Simulation summary

Within r2SCAN+U+rVV10, O1-NiO2 is found to have a mass density of 5.21 g/cm3 and an E_compound − E_competing phases of 151 meV atom⁻¹.
Within the Bethe-Salpeter equation (on r2SCAN's bands, from HSE06's gap), Sn2OF2 in C2/m (gap: HSE06) is found to have a first bright exciton energy (based on the HSE06 gap) of 3.10 eV.
Within a calculation of effective masses (r2SCAN on HSE06's structure, without spin-orbit coupling), Ca3PbO4 in Pm-3m is found to have a ⟨mh*⟩ of 0.15 m₀, an electron density-of-states effective mass of 1.79 m₀, a minimum directional electron effective mass of 0.78 m₀, a largest principal value of the conduction-band effective mass tensor of 0.78 m₀, an energy of the next band above the CBM at the same k-point, relative to the CBM of 0.00 eV and a m*_DOS,h of 0.14 m₀.
When unstrained BP (F-43m) is measured, the shear modulus is 136 GPa, the Young's modulus is 324 GPa and the Poisson's ratio is 0.19. Within DFT (PBEsol), c-BP (+1.2% uniaxial strain along [111]) is found to have a VRH shear modulus G of 161.1 GPa, a polycrystalline Young's modulus (Hill) of 363.6 GPa, an energy relative to the unstrained structure of 2.069 meV atom⁻¹, a σ_uniaxial (tensile > 0) of 4.805 GPa and a VRH Poisson's ratio of 0.129.
Within DFT (LDA), a 2D form of SnS2 (two layers, parallel, S over a deeper S) is found to have an interlayer binding energy of the bilayer of 0.177 J/m².
Within r2SCAN+rVV10, SrCdI4 in C2/m is found to have an exfoliation energy of 10.4 meV/Å², an isolated-layer ionization energy IE (work function if metallic) of 6.97 eV, an isolated-layer net areal moment density m/A of 0 μB per nm², a computed offset of the lowest direct gap above the band gap Eg in a free-standing single layer of 0.06 eV and a computed band gap increase from bulk to freestanding monolayer of 0.35 eV.
Within DFT (PBEsol), CrW3 in Fm-3m is found to have a formation energy per atom of 0.06 eV/atom.
SiTaC2 in R-3m was studied in DFT (PBEsol), where its average volume per atom equals 9.7 Å³/atom.
Within DFT (PBE), MoRuRhAl in P4mm is found to have a density of states within about 0.2 eV of the Fermi energy of 0.671 states/eV per atom and an average band velocity magnitude at EF of 4.724 10⁵ m/s.
Within DFT (PBE), Li2PdSe2 in Immm is found to have a lowest ω_opt(Γ) (< 0 if imaginary) of 12.12 1/cm.
A substitutional arsenic impurity at the selenium site (AsSe) (site 3 of 3) in ordered Hf0.5Ti0.5S0.5Se1.5 in P3m1 (1 in 12) was studied in PBE+D3(BJ), where its substitution energy E_sub equals 1.60 eV.
Within DFT (r2SCAN), LaGaOSe2 in Pca21 is found to have a formation energy per atom of -2.06 eV/atom.
Within DFT (PBEsol), ordered Sn0.5Si0.5O2 in I-4 (on the lattice of GeSiO4) is found to have a conduction-band effective mass of 0.53 m₀.
Measurements on HfH2 (I4/mmm) find a density of 11.4 g/cm³. epsilon-HfH2 was studied in DFT (r2SCAN), where its mass density equals 11.61 g/cm3, its E_compound − E_competing phases equals -54 meV atom⁻¹ and its DOS at the Fermi level equals 0.15 per eV per atom.
Experimentally, LaCoO3 (Pm-3m) has a volume of 11.15 Å³/atom (diffraction). LaCoO3 in R-3c was studied in r2SCAN+U, where its average volume per atom equals 11.5 Å³/atom.
Within optB86b-vdW, SnGeS2 in R3m is found to have a formation energy per atom of -0.39 eV/atom.
Within DFT (r2SCAN), AcMnAsO in P4/nmm is found to have a formation energy per atom of -2.18 eV/atom.
Within PET-MAD-S 1.6 (machine-learned potential), MgO (+2.25% shear strain between [001] and [110]) is found to have an energy relative to the unstrained structure of 2.320 meV atom⁻¹ and a shearing stress of 3.549 GPa.
Within DFT (r2SCAN), CuPN2 in R-3m is found to have an average volume per atom of 8.9 Å³/atom.
Measurements on Rb2CaH4 (I4/mmm) find a volume of 21.57 Å³/atom (diffraction). Rb2CaH4 in I4/mmm was studied in DFT (r2SCAN), where its average volume per atom equals 21.2 Å³/atom.
Within PBE+rVV10L, Sc2AlN3 in P-3m1 is found to have an average volume per atom of 10.4 Å³/atom.
LuAgS2 in I41md was studied in DFT (r2SCAN), where its electronic contribution to the dielectric constant from r2SCAN equals 7.08.
TiCu in Pnma was studied in DFT (PBEsol), where its bulk modulus K equals 134 GPa.
Within DFT (PBE), Mo2SbP in P-6m2 is found to have an average volume per atom of 17.0 Å³/atom.